Calculated properties

| Formula | Symmetry | Case | Functional | Remark | Result | experimental value |
|---|---|---|---|---|---|---|
| WTaNb2C2 | P3m1 | - | DFT-PBEsol | - | lowest optical-branch frequency at the BZ center (negative for an imaginary mode) 76.71 1/cm; e-ph resistivity at 300 K (I ∥ ab) 20.49 μΩ-cm; phonon-limited resistivity along the c axis at 300 K 18.93 μΩ-cm; λ 0.369; electron MFP at 300 K 8.221 nm | - |
| YMg4Ga2 | P42/mnm | - | RPBE | - | DFT-RPBE adsorption energy E_ads of N -1.07 eV | - |
| CaCoIrSi2 | I-4m2 | - | PBEsol + spin-orbit coupling | - | λ_ep 0.20; proportion of the total e-ph coupling strength λ carried by the three lowest-lying branches 33 %; superconducting T_c 0.00 K; superconducting Tc from anisotropic theory 0.00 K; phonon-enhanced Sommerfeld coefficient 4.7 mJ/(K² mol of formula units); N(E_F) for both spins 0.33 per eV per atom | - |
| Cu4Hg2SiGeS4Se4 | P1 | ε_biax = -2.4% in the (010) plane | PET-MAD-S 1.6 (machine-learned potential) | - | E_strain 9.471 meV/atom; mean in-plane normal stress in the tension-positive convention -2.988 GPa | - |
| Cu7Ge | Pmn21 | - | r2SCAN, from the Fermi surface | - | mean intraband plasma frequency 5.51 eV | - |
| FeB | Cmcm | - | r2SCAN + spin-orbit coupling | - | MAE/V 0.66 MJ/m³; magnetocrystalline anisotropy (MCA) 0.066 meV per magnetic atom; μ₀H_a 1.2 T; magnetic hardness parameter κ 0.65; upper limit of the energy product 385 kJ/m³; spin part of the magnetisation 1.39 T | FeB (Pnma): magnetic anisotropy constant = 0.4 MJ/m³ (an effective constant for the orthorhombic crystal, at room temperature), saturation moment per atom = 0.56 μB (extrapolated to 0 K) |
| TiMo2NiP4 | P-3m1 | - | DFT-r2SCAN | - | Ti 3d partial density of states at the Fermi level per eV per Ti atom 1.30; Mo 4d partial density of states at the Fermi level per eV per Mo atom 0.50; Ni 3d partial density of states at the Fermi level per eV per Ni atom 0.27; P 3p partial density of states at the Fermi level per eV per P atom 0.11 | - |
| CoGe2 | Pnnm | - | mBEEF | - | theoretical bandgap energy 0.00 eV | CoGe2 (phase not stated): band gap = 0 eV (metallic, no gap) |
| CoAu5In2Bi2 | P3m1 | at 2 GPa | TPSS | doubtful | electronic density of states near the Fermi level (within about 0.2 eV) 0.442 states/eV per atom | - |
| Ta2Nb2Se3S3 | Pm | - | DFT-HSE06 | - | mean atomic volume 19.0 Å3/atom | - |
| triclinic Ca2P2O7·2H2O | - | - | DFT-r2SCAN | - | elastic modulus c45 -0.5 GPa; elastic modulus c46 1.2 GPa; elastic modulus c56 2.2 GPa | - |
| n = 2 Ruddlesden–Popper Sr3Ti2O7 | - | p-type transport | r2SCAN + spin-orbit coupling | - | thermoelectric power at 600 K and a carrier density of 1e+18 cm⁻³ 789 μV K⁻¹; thermoelectric power at 600 K and a carrier density of 1e+19 cm⁻³ 591 μV K⁻¹; thermoelectric power at 600 K and a carrier density of 1e+20 cm⁻³ 395 μV K⁻¹; thermoelectric power at 600 K and a carrier density of 1e+21 cm⁻³ 220 μV K⁻¹ | - |
| LiPd2Be13B2 | P-6m2 | (10-11) surface | DFT-r2SCAN | - | surface formation energy 1.86 J m-2 | - |
| Ta2O5 | Cm | - | DFT-r2SCAN | signs depend on the cell's orientation | electrooptic constant r33 -1.83 pm/V; electrooptic constant r11 -1.69 pm/V; electrooptic constant r51 -1.45 pm/V; electrooptic constant r62 1.17 pm/V; electrooptic constant r13 -0.99 pm/V; electrooptic constant r21 -0.92 pm/V | - |
| Fm-3m Rh(100) on P21/c NdSe2(100) | - | - | r2SCAN+rVV10 | - | shortest interatomic distance across the interface 2.47 Å; interface dipole 0.21 eV | - |
| Sr3PtAu3 | C2/m | - | DFT-r2SCAN | - | Sr 4d partial density of states at the Fermi level per eV per Sr atom 0.40; Pt 5d partial density of states at the Fermi level per eV per Pt atom 0.20; Au 5d partial density of states at the Fermi level per eV per Au atom 0.049 | - |
| AuGaS2 | Fdd2 | - | DFT-r2SCAN | - | electric field gradient V_zz at Ga 4.20 ×10²¹ V/m²; asymmetry parameter of the electric field gradient at Ga 0.57; absolute value of eQV_zz/h at the gallium nucleus 17.4 MHz; highest-frequency Ga NQR line 9.15 MHz; electric field gradient V_zz at S -8.85 ×10²¹ V/m²; asymmetry parameter of the electric field gradient at S 0.55 | - |
| Li8USe6 | R-3 | - | DFT-r2SCAN | - | energy above hull (E_hull) 9 meV/atom; atomization energy per atom 3.68 eV atom⁻¹; ρ_calc 4.24 g/cm^3; formation energy with SOC -1.460 eV atom⁻¹ | - |
| amorphous 70HfO2–30TeO2 (mol%) | - | - | r2SCAN+rVV10 | a learned potential made the glass | ε_∞ 4.34; static dielectric constant κ 19.0 | - |
| Ti5Ta2Si2N10 | P-3m1 | - | DFT-PBEsol | - | theoretical bandgap energy 0.00 eV | - |
| CdPdPt2O6 | Cmmm | - | DFT-r2SCAN | - | energy offset between the first and second valence bands 1.11 eV | - |
| CdZnSe2 | P3m1 | interstitial H, in the growth regime where the defect forms most readily | r2SCAN+rVV10 with HSE06 band edges | - | midgap formation energy 1.66 eV | - |
| tetragonal perovskite SrHfO3 | - | - | DD-RSH-CAM with spin-orbit coupling | - | theoretical bandgap energy 7.00 eV | SrHfO3 (cubic perovskite, Pm-3m): band gap = 6.1 eV |
| Ba6Y2Ga4O15 | P2/c | - | r2SCAN shifted to the HSE06 gap | - | 589 nm refractive index along an indicatrix axis inclined at 39° to a 1.89; refractive index at 589 nm for light polarized along b 1.89; refractive index (589 nm, 38° from c) 1.91 | - |
| Ba4Te3S | Pmmm | - | r2SCAN+rVV10 | - | energy above hull (E_hull) 41 meV/atom; atomization energy per atom 4.59 eV atom⁻¹; ρ_calc 4.93 g/cm^3; formation energy with SOC -2.152 eV atom⁻¹ | - |
| RhCu4 | I4/m | - | DFT-r2SCAN | - | bulk modulus B_0 182 GPa | - |
| CsVCl3 | P63/mmc | - | r2SCAN+U+rVV10 | - | mean on-site interatomic force constant (IFC) for Cs 26 N/m; mean on-site interatomic force constant (IFC) for V 159 N/m; mean on-site interatomic force constant (IFC) for Cl 73 N/m | - |
| LiFe2Cl6 | C2 | - | r2SCAN+U+rVV10 shifted to the HSE06 gap | - | theoretical optical absorption onset relative to E_g 0.07 eV; threshold energy for direct absorption of 10 per micrometer 3.28 eV; absorption coefficient at 589 nm from direct transitions 0.90 per μm; ideal solar cell efficiency for a 0.5 μm thick absorber with direct absorption only 10.7 % | - |
| Cu2WO5 | C2/m | - | DFT-r2SCAN | - | band-gap shift per unit pressure 2.5 meV/GPa; theoretical band-gap deformation potential dE_g/d ln V -0.13 eV; theoretical slope of the minimum direct gap vs. ln(V/V_0) 0.21 eV; logarithmic derivative of the magnetic moment with respect to volume -0.01; modulus of hydrostatic compression 51.2 GPa | - |
| Sn2Cd2Se3Te | C2/m | - | DFT-r2SCAN | - | shortest bond length from Te to its first coordination sphere 3.033 Å; distance from Te to its farthest first-shell neighbor 3.101 Å | - |
| amorphous In6Te76Se18 | - | - | r2SCAN with HSE06's shift | a learned potential made the glass | RI at 1550 nm 4.735 | - |
| Ti6PdPt | Pm-3 | - | DFT-r2SCAN | - | ΔE_f -0.52 eV atom⁻¹ | - |